Experimental results

Experiments find that EuFe2As1.62P0.38 (I4/mmm, tetragonal ThCr2Si2-type, for Eu, 2 K) has an ordered moment of 6.6 μB.

Experiment gives GdMn6Sn6 (P6/mmm, for Mn) an ordered moment of 2.5 μB.

Experiments find that CrSb (P63/mmc, for Cr, 1.5 K) has an ordered moment of 2.48 μB.